DFT results

crystal	symmetry	case	theory	remark	result	measured
Li2NpPuN4	I-4m2	-	r2SCAN	-	average Bader charge of Li 0.88 e; average Bader charge of Np 2.32 e; average Bader charge of Pu 2.10 e; average Bader charge of N -1.55 e	-
Ga2Cs3F9	P6_3/mmc	-	HSE06	-	theoretical E_g 8.37 eV	-
fluorite-type CaF2	-	vacancy-mediated F self-diffusion, q = +1	CCSD(T) embedded in RPA+	-	migration energy for a nearest-neighbour jump of 2.72 Å 0.29 eV	-
NaFe2BiO6	R3	-	LDA	-	magnetic moment per atom 0.73 μB per atom	-
Al8Cu4YSi	I4/mmm	-	r2SCAN	-	ΔH_f -0.35 eV atom⁻¹	-
RbSrPO4	Pnma	-	r²SCAN shifted to the HSE06 gap	-	static refractive index n(0) 1.66; clamped-ion dielectric permittivity ε(∞) 2.74; index of refraction n for 589 nm light 1.67; long-wavelength birefringence 0.009; Δn(589 nm) 0.009; Abbe's number 75	-
C6H8Cl2N2Pd	P2/c	-	rMS-RPBEl	-	electron effective mass m* 1.88 m0	-
Al8Au4LaSi	I4/mmm	-	r2SCAN	-	absorptive part ε_2 of the interband dielectric function averaged from 800 to 2500 nm 30	-
Ga7AgSr2	P-4m2	-	r2SCAN	-	L* value 81; a* coordinate in CIELAB color space -3; b* value 1; colour coordinate C* (CIELAB) 3	-
WOCl4	I4	holes	r²SCAN + SOC	The holes are so heavy that they may hop rather than move in bands, which the calculation assumes	thermoelectric power (TEP) at 300 K with doping of 1e+18 per cubic centimetre 805 μV K⁻¹; thermoelectric power (TEP) at 300 K with doping of 1e+19 per cubic centimetre 607 μV K⁻¹; thermoelectric power (TEP) at 300 K with doping of 1e+20 per cubic centimetre 409 μV K⁻¹; thermoelectric power (TEP) at 300 K with doping of 1e+21 per cubic centimetre 209 μV K⁻¹	-
NiMn4O8	C2/m	-	HSE06	-	size of the largest magnetic moment inside any manganese atomic sphere 3.97 μB; size of the largest magnetic moment inside any nickel atomic sphere 1.46 μB	-
Ga4ScSr	P6/mmm	-	r2SCAN	-	intensity reflection coefficient at 450 nm 41 %; intensity reflection coefficient at 550 nm 45 %; intensity reflection coefficient at 633 nm 46 %; intensity reflection coefficient at 650 nm 46 %	-
CdRe2Ti3	P4/mmm	-	rev-vdW-DF2	-	volumetric mass density 10.76 g/cc; energy above the lowest-energy combination of other phases 3 meV per atom; total DOS at the Fermi energy 0.80 per eV per atom	-
Al6AgLa	P4/mmm	-	HISS+SOC	-	theoretical E_g 0.00 eV	-
Pb8InRb5	R-3m	holes	r²SCAN + SOC	The undoped crystal's own electrons and holes change the coefficient by 10 μV/K or more up to 10¹⁹ per cm³ at 600 K and up to 10²⁰ at 900 K, and the second set's often at heavier doping and lower temperature too. Those values hang on the gap, and on giving electrons and holes the same relaxation time. r2SCAN usually makes a gap too narrow. HSE06 gives these bands a gap of 0.50 eV	highest power factor normalised by the relaxation time at 300 K 18 ×10¹⁰ W/(m K² s); highest power factor normalised by the relaxation time at 600 K 35 ×10¹⁰ W/(m K² s); highest power factor normalised by the relaxation time at 900 K 40 ×10¹⁰ W/(m K² s)	-
InAu6Sb	Pmm2	[100] axis strained uniaxially by +3%	r2SCAN	-	d_max from Sb to its first coordination shell 3.076 Å	-
Sr2BaO3	P-3m1	at T = 300 K	r2SCAN	-	single-grain lattice thermal conductivity κ_l (a axis, 100 nm grain) 3.2 W/(m·K); lattice thermal conductivity along the b axis within a single 100 nm grain 3.2 W/(m·K); κ_L ∥ c (within one 100 nm grain) 2.6 W/(m·K)	-
Al2PtPdSc2Li2	P-4m2	-	r2SCAN	-	plasma frequency ω_p 3.72 eV; root-mean-square Fermi velocity 3.37 ×10⁵ m/s; bulk resistivity × electron mean free path 12.6 ×10⁻¹⁶ Ω m²; minimum unscreened plasma frequency 3.61 eV; maximum plasma frequency 3.78 eV; resistivity scaling figure of merit ρλ for the best axis 12.3 ×10⁻¹⁶ Ω m²	-
MnHfP	Pnma	-	r²SCAN + SOC	-	hardness parameter κ 1.08; theoretical maximum energy product 63 kJ/m³; spin magnetization μ₀M 0.56 T	saturation moment per atom = 0.6667 μB (orthorhombic TiNiSi-type, 2 K, magnetometry)
ordered Cu2Cd0.5Zn0.5SnS4	P-42m	-	HSE06 + SOC	-	intrinsic a-axis conductivity normalised by the relaxation time τ at 600 K 9.3e-05 ×10¹⁸ per Ω m s; intrinsic a-axis conductivity normalised by the relaxation time τ at 900 K 0.0067 ×10¹⁸ per Ω m s; ratio of c-axis electrical conductivity to relaxation time at 600 K without doping 9.9e-05 ×10¹⁸ per Ω m s; ratio of c-axis electrical conductivity to relaxation time at 900 K without doping 0.0069 ×10¹⁸ per Ω m s	-
Fm-3m aluminum(111)/Pm-3n Mo3Ga(110) interface, lattice match 2	-	-	r²SCAN+rVV10	-	ideal work of separation 4.57 J m⁻²; minimum atom–atom distance between film and substrate 2.54 Å; contact potential difference 0.176 eV	-
ordered LiZnAs0.5P0.5	Cm	[100] axis strained uniaxially by +1.2%	PBEsol	-	lowest zone-centre optic mode frequency (negative when imaginary) 84.55 cm-1	-
Ti2Ni2Ga	P42/mnm	-	r2SCAN	-	electric field gradient V_zz at Ni 2.82 ×10²¹ V/m²; nickel electric field gradient (EFG) asymmetry parameter 0.60; magnitude of the Ni quadrupole coupling constant 11.0 MHz; highest-frequency Ni NQR line 5.83 MHz; electric field gradient V_zz at Ga 7.16 ×10²¹ V/m²; gallium electric field gradient (EFG) asymmetry parameter 0.00	-
ScNi4Cu	F-43m	at 4 GPa	r2SCAN	-	lowest zone-centre optic mode frequency (negative when imaginary) 124.9 cm-1	-
ThPd6Pb	P4/mmm	-	r2SCAN	-	plasma frequency ω_p 3.49 eV; root-mean-square Fermi velocity 6.59 ×10⁵ m/s; bulk resistivity × electron mean free path 27.5 ×10⁻¹⁶ Ω m²; minimum unscreened plasma frequency 3.13 eV; maximum plasma frequency 3.66 eV; resistivity scaling figure of merit ρλ for the best axis 24.6 ×10⁻¹⁶ Ω m²	-
CrTlNa2Cl8	P2/m	-	r²SCAN+U+rVV10 shifted to the HSE06 gap	-	theoretical optical absorption onset relative to E_g 0.41 eV; threshold energy for direct absorption of 10 per micrometer 3.88 eV; α at 589 nm (direct transitions only) 0.00 per μm; η_max of an ideal 0.5 μm thick solar cell (direct transitions only) 5.8 %	-
Rh2CaGeSi	I4mm	-	r2SCAN	-	B_0 121 GPa	-
Lu2CaTe4	P2/m	-	r²SCAN+rVV10	-	volumetric mass density 6.49 g/cc; energy above the lowest-energy combination of other phases 12 meV per atom; atomization energy per atom 4.70 eV atom⁻¹	Lu2CaTe4 (rhombohedral): density = 6.42 g/cm³
TiMoGaC	P63mc	-	r2SCAN	-	small-sphere absorption in water over the 400–700 nm range 10 μm²/μm³; small-sphere absorption in water over the 700–1350 nm range 4.8 μm²/μm³	-
pentaerythritol (C5H12O4)	-	-	r²SCAN + SOC	-	spin splitting of the valence band 4 meV; spin-orbit-induced spin splitting in the conduction band 0.00 meV	-
Al2AuLa6	P-62m	-	r2SCAN	-	electric field gradient V_zz at Al 3.05 ×10²¹ V/m²; aluminum electric field gradient (EFG) asymmetry parameter 0.06; magnitude of the Al quadrupole coupling constant 10.8 MHz; highest-frequency Al NQR line 3.24 MHz	-
Y2Ga7	P-3m1	-	r2SCAN	-	small-sphere absorption in water over the 400–700 nm range 10 μm²/μm³; small-sphere absorption in water over the 700–1350 nm range 3.0 μm²/μm³	-